DFT results

Calculations on Ba5Bi5Sb2 (C2/m) with r2SCAN+rVV10 yield a density of states at the Fermi level of 0.28 per eV per atom. With r2SCAN+rVV10, we obtain for SrCaHgP2 (Cmc21) an electron effective mass along c of 0.20 m_0, an electron effective mass along a of 0.23 m_0 and a me* along b of 0.23 m_0. With DFT (r2SCAN), we obtain for Co5Al4Ge (P4/mmm) a bulk elastic modulus of 183 GPa. With r2SCAN+rVV10, we obtain for Cs2LiErBr6 (R-3m) a VB1–VB2 splitting of 0.00 eV. With DFT (r2SCAN), we obtain for NbNi9As2 (P4/mmm) a bare Drude plasma energy of 2.59 eV, a minimum unscreened plasma energy over polarizations of 2.08 eV, an energy of the lowest-lying plasmon of 17.81 eV, a Q_LSP (−ε′/ε″) at 633 nm of 0.11, a solar absorptance at zero transmittance of 38 % and a daylight transmittance of a 10 nm film of 18 %. With DFT (r2SCAN), we obtain for MgRuB (Fddd) a r2SCAN adsorption energy of Cl relative to that of OH of -0.166 eV. With r2SCAN with HSE06 band edges, we obtain for interstitial H in BaZrO3 (R-3c) (under the most favorable growth conditions for the defect) a formation energy E_f of the defect with charge +1 for a Fermi level at the top of the valence band of -1.40 eV and a formation energy E_f of the defect with charge -1 for a Fermi level at the top of the valence band of 6.41 eV. With DFT (r2SCAN), we obtain for Nb3Ir (Pm-3n) an average Bader volume of Nb of 14.8 Å3 and an average Bader volume of Ir of 23.8 Å3. Calculations on Ti3Pt5 (Fmmm) with DFT (r2SCAN) yield a Ti 3d partial density of states at the Fermi level per eV per Ti atom of 0.65 and a Pt 5d partial density of states at the Fermi level per eV per Pt atom of 0.25. Calculations on Zr2InSb2 (P4/mbm) with DFT (r2SCAN) yield a wavelength at the reflectance minimum of 530 nm and a reflectance at the local minimum of the reflection spectrum of 45 %. Calculations on amorphous C56H44 (ρ = 1.587 g/cm³) with r2SCAN+rVV10 (remark: a learned potential made the glass) yield a Young's modulus (Y) of 62.410 GPa, an average CN of 3.288, a bond length averaged over all bonds of 1.448 Å, an energy of formation from the elements of 0.094 eV/atom and a hydrostatic pressure P of 2.821 GPa. With r2SCAN+rVV10 shifted to the HSE06 gap, we obtain for Nb(PF6)F4 (P-1) a direct-transition absorption onset at α = 1 × 10⁴ cm⁻¹ of 6.87 eV, a theoretical onset–gap separation (E_onset − E_gap) of 0.10 eV, a direct-transition absorption onset at α = 10 × 10⁴ cm⁻¹ of 7.85 eV, a linear absorption coefficient (direct transitions, 589 nm) of 0.00 per μm and a photovoltaic efficiency limit of a 0.5 μm film from direct optical transitions of 0.0 %. With DFT (r2SCAN), we obtain for TaNb12Al3 (Pmmm) a formation energy from the elements of -0.19 eV/atom. With DFT (r2SCAN), we obtain for Sc5Mn (C2/m) a Bader partial charge averaged over Sc sites of 0.55 e and a Bader partial charge averaged over Mn sites of -2.43 e. Calculations on IrPdNi4Ge4Si2 (I4mm) (+2.4% biaxial strain in the (100) plane) with DFT (PBEsol) yield an atomic volume of 14.0 A^3/atom. Calculations on an O atom occupying a Te lattice site in CoGeTe (Pbca) with r2SCAN with HSE06 band edges yield a ZPL of the conduction-band-to-defect transition (initial charge state 0) of 0.40 eV, a reorganization energy for electron capture by the q = 0 defect of 0.09 eV, an emission peak energy for radiative electron capture in charge state 0 of 0.31 eV and a luminescence band width at 300 K for capture of an electron by the defect with charge 0 of 0.16 eV. With r2SCAN with HSE06 band edges, we obtain for a Ba interstitial in Ba5Si2N6 (P212121) a no. of unpaired electrons for defect charge +2 of 0.00, a no. of unpaired electrons for defect charge +1 of 1 and a no. of unpaired electrons for defect charge 0 of 0.00. Calculations on RuIn3 (P42/mnm) with hybrid DFT (HSE06) yield a cell length a of 7.007 Å and a cell length c of 7.265 Å. Experiment gives it a = 7.003, c = 7.247 Å (diffraction). Calculations on Ni2Cu2Al (I4/mmm) with PET-OMat-S (machine-learned potential) yield a VRH shear modulus G of 43.11 GPa, a VRH Young's modulus of 118.6 GPa, a C11 of 180.4 GPa, a C12 of 145.2 GPa, a C13 of 155.2 GPa and a C33 of 158.9 GPa. Calculations on SrPtGa6 (P4/mmm) with DFT (r2SCAN) yield an elastic constant C11 of 128 GPa, an elastic constant C12 of 40.9 GPa, an elastic constant C13 of 59.6 GPa, an elastic constant C33 of 129 GPa, an elastic constant C44 of 31.8 GPa and an elastic constant C66 of 27.8 GPa. Calculations on Ca4NiPt (C2/c) with DFT (r2SCAN) yield a magnetization of 0.010 T and a spin polarisation at the Fermi level of -4 %. With hybrid DFT (HSE06), we obtain for RbAlUS4 (P-1) a theoretical smallest direct band-gap energy Eg,dir of 2.34 eV. Calculations on amorphous Ge33Te47Se20 (at.%) with r2SCAN+rVV10 (remark: a learned potential made the glass) yield a phonon heat capacity Cv(100 K) in the harmonic approximation of 0.188 J/g·K, a phonon heat capacity Cv(150 K) in the harmonic approximation of 0.217 J/g·K, a phonon heat capacity Cv(200 K) in the harmonic approximation of 0.230 J/g·K, a phonon heat capacity Cv(250 K) in the harmonic approximation of 0.237 J/g·K, a phonon heat capacity Cv(300 K) in the harmonic approximation of 0.240 J/g·K and a phonon heat capacity Cv(400 K) in the harmonic approximation of 0.245 J/g·K. Calculations on AgZn3(CO3)4 (C2) with DFT (r2SCAN) yield an electron DOS mass mde of 7.1 m_0, a 300 K effective density of conduction-band states NC of 4.7e+20 per cm³, an E(next same-spin CB) − E(lowest CB) of 4.15 eV, an effective mass (holes) of 3.8 m_0, a hole DOS mass mdh of 6.0 m_0 and a VB effective density of states at 300 K of 3.7e+20 per cm³.